{"compound": "Ho₅Ni₂In₄", "space_group": "Pbam, #55", "method": "r2SCAN", "unscreened plasma frequency [eV]": 2.94, "root mean square (RMS) electron velocity on the Fermi surface [×10⁵ m/s]": 3.46, "bulk resistivity × electron mean free path [×10⁻¹⁶ Ω m²]": 22.0, "smallest intraband plasma frequency [eV]": 1.73, "ωp,max [eV]": 4.12, "resistivity scaling figure of merit ρλ for the best axis [×10⁻¹⁶ Ω m²]": 12.9}
{"compound": "CaRu2GeN", "space_group": "Cmcm", "method": "r2SCAN", "density of states at the Fermi level [per eV per atom]": 0.51}
{"compound": "C₁₆H₂₀Cl₂CuN₄O₁₀", "space_group": "P1̄, #2", "method": "r2SCAN+rVV10", "average volume per atom [Å3/atom]": 9.3}
{"compound": "CaAl₂Se₄", "space_group": "I4̄, #82", "method": "HSE06", "lowest zone-centre optic mode frequency (negative when imaginary) [cm-1]": 74.13}
{"compound": "rutile germanium(IV) oxide", "system": "H–Si complex (Hᵢ–Si(Ge))", "method": "HSE06", "binding energy of the complex for Fermi energy at the valence band edge (energy cost of separating the pair) [eV]": 0.14, "binding energy of the complex for Fermi energy at mid-gap (energy cost of separating the pair) [eV]": 0.14, "binding energy of the complex for Fermi energy at the conduction band edge (energy cost of separating the pair) [eV]": 0.14, "binding energy of the complex for neutral pair from neutral constituents (energy cost of separating the pair) [eV]": 0.14}
{"compound": "Ca2VO4", "space_group": "P21/c", "method": "r2SCAN+U", "energy separation to the next valence band of the same spin [eV]": 0.00}
{"compound": "Ni2Se3", "space_group": "R-3m", "system": "on the lattice of Pd2Se3", "method": "r2SCAN+rVV10", "density of states N(E) averaged over approximately EF ± 0.2 eV [states/eV per atom]": 0.698}
{"compound": "Heusler TbCu₂In", "method": "r2SCAN", "density [g/cm3]": 9.29, "signed distance to the hull of all other phases (positive above) [meV/atom]": 29, "DOS at the Fermi level [per eV per atom]": 0.32}
{"compound": "Tl₃Tm₃NpS₈", "space_group": "R3̄m, #166", "method": "r2SCAN+rVV10", "energy separation to the next valence band of the same spin [eV]": 0.25}
{"compound": "Na₄Li₃Se", "space_group": "P4/nmm, #129", "method": "r2SCAN", "shear modulus G [GPa]": 7, "elastic modulus [GPa]": 17}
{"compound": "Tl4O3", "space_group": "P21/m", "method": "r2SCAN + SOC", "remark": "The undoped crystal's own electrons and holes change the coefficient by 10 μV/K or more up to 10¹⁸ per cm³ at 900 K, and the second set's often at heavier doping and lower temperature too. Those values hang on the gap, and on giving electrons and holes the same relaxation time. r2SCAN usually makes a gap too narrow. HSE06 gives these bands a gap of 1.19 eV", "thermopower S (undoped, best-conducting direction, 600 K) [μV/K]": -501, "thermopower S (undoped, best-conducting direction, 900 K) [μV/K]": -375, "Seebeck coefficient α without doping (second most conductive axis, T = 600 K) [μV/K]": -422, "Seebeck coefficient α without doping (second most conductive axis, T = 900 K) [μV/K]": -357, "zero-doping Seebeck coefficient at 600 K in the third most conductive principal direction [μV/K]": -368, "zero-doping Seebeck coefficient at 900 K in the third most conductive principal direction [μV/K]": -329}
{"compound": "Nb(110)–β-gallia-type Ga₂O₃(100) interface", "method": "r2SCAN+rVV10 with HSE06 band edges", "n-type barrier height [eV]": 0.25}
{"compound": "Si (elemental silicon)", "system": "F–Al complex (Fᵢ–Al(Si))", "method": "HSE06", "binding energy of the complex for Fermi energy at the valence band edge (energy cost of separating the pair) [eV]": 1.27, "binding energy of the complex for Fermi energy at mid-gap (energy cost of separating the pair) [eV]": 1.27, "binding energy of the complex for Fermi energy at the conduction band edge (energy cost of separating the pair) [eV]": 0.59, "binding energy of the complex for neutral pair from neutral constituents (energy cost of separating the pair) [eV]": 2.41}
{"compound": "hexagonal delafossite ScCuO₂", "system": "[0001], [112̄0] shear strain component = +3.38%", "method": "rigid-ion Morse (force field)", "strain-induced change in total energy [meV/atom]": -0.416, "stress in shear [GPa]": -0.302}
{"compound": "HfCo₂Ga", "space_group": "Fm3̄m, #225", "system": "-3% axial strain along [111] at fixed cross-section", "experimental value": "unstrained HfCo2Ga (Fm-3m): saturation moment per atom = 0.15 μB", "method": "PBEsol", "magnetization M [μB/atom]": 0.24}
{"compound": "ZnInAsTe", "space_group": "R3m", "method": "derived from G₀W₀@HSE06", "G₀W₀ quasiparticle gap opening relative to HSE06 [eV]": 0.30}